DFT results

* In2PdNiPt2Y2 in P3m1, periodic 2/2 multilayer: DFT-HSE06 computed band gap 0.00 eV
* Bi4TeSeS in R3m, 1 + 1 superlattice: DFT (LDA) (remark: doubtful: so small a gap may close between the k-points) computed band gap 0.03 eV
* In2Au2Ba in Pnma: DFT-r2SCAN computed band gap 0.00 eV
* sodium octahydrotriborate (NaB3H8) in Pmn2_1: DFT-HSE06 computed band gap 6.94 eV
* PdZnF4 in C2/c: DFT-HSE06 computed band gap 3.85 eV
* NpK2Se3 in C2/m: DFT-HSE06 computed band gap 2.50 eV
* Zn4HgSTe4 in R3m, +0.5% uniaxial strain parallel to [1-100]: DFT-PBEsol computed band gap 0.00 eV
* HoK3Si3O9 in Pmn2_1: DFT-HSE06 (remark: 4f levels left out) computed band gap 5.49 eV
* PdGeS4 in P2/m: rVV10 (remark: doubtful: the gap is so narrow that the bands may be crossed or inverted) computed band gap 0.11 eV
* Pu3NpRb4O8 in R-3m: DFT-HSE06 computed band gap 1.65 eV
* WPaTlO6 in Imma: DFT-HSE06 computed band gap 3.42 eV
* Pd5ZrSc4(110) slab in P4/mmm, film thickness 6.8 Å: DFT-HSE06 computed band gap 0.00 eV
* K4NpO10S2Cl in P2/c: DFT-HSE06 computed band gap 4.09 eV
* Ag2SrGeF8 in P2/m: DFT-HSE06 computed band gap 3.70 eV
* Zr2N2Se in P6_3/mmc, biaxially strained by -1% in the (0001) plane: AM05 computed band gap 0.30 eV
* yttrium orthoferrite (YFeO3) in P6_3cm: DFT-HSE06 computed band gap 3.06 eV [observed: YFeO3 (Pnma): band gap = 2.58 eV (indirect, n-type)]
* FeSb2O4 in P4_2/m: DFT-HSE06 computed band gap 1.45 eV
* Au2Pt3Ti in Cmmm: HISS+SOC computed band gap 0.00 eV
* SrYAl4 in F-43m, +1% biaxial strain in the (110) plane, other dimensions held: DFT-HSE06 computed band gap 0.00 eV
* WAcO4Br in C2/m: DFT-HSE06 computed band gap 4.07 eV
* delafossite CuYO2 in R-3m: HSEsol computed band gap 3.91 eV [observed: CuYO2 (phase not stated): optical gap = 3.5 eV]
* IrCs2OCl5 in Cmcm: DFT-HSE06 computed band gap 2.84 eV
* Hf2CrNaF11 in P-1: r2SCAN+U computed band gap 2.25 eV
* IrAg6F12 in R-3: DFT-HSE06 computed band gap 0.00 eV
* lutetia (Lu2O3) in R-3c: DFT-r2SCAN computed band gap 4.58 eV [observed: Lu2O3 (Ia-3): band gap = 5.79 eV (optical spectra)]
* Ce2AsON in P3m1: DFT-HSE06 computed band gap 0.97 eV
* magnesium orthogermanate (Mg2GeO4) in Cmc2_1, P = 5 GPa: RS-DDH computed band gap 6.74 eV [observed: Mg2GeO4 (spinel, Fd-3m): optical gap = 5.1 eV (film, spectroscopic ellipsometry)]
* ZrCs2Br5I in I4mm, biaxially strained by +1.6% in the (100) plane: r2SCAN+rVV10 computed band gap 2.67 eV
* Ag5CsTe3 in P4_2/mnm, lattice parameters and atomic positions from r2SCAN+rVV10: DFT-HSE06 computed band gap 0.51 eV
* Al6Ni5Cr in Cmmm: DFT-r2SCAN computed band gap 0.00 eV
* TlCr5Se8 in C2/m, on the r2SCAN structure: mBJ computed band gap 1.11 eV
* NbBaS3 in P6_3/mmc: r2SCAN+rVV10 computed band gap 0.00 eV